Calculated properties

1. Cs2SnTeS4 (#140): r2SCAN+rVV10 volume 30.6 Å³ per atom
2. Sr2SnSe5 (#18): vdW-DF-cx volume 26.4 Å³ per atom; vs expt.: volume 26.77 Å³/atom (293 K, diffraction)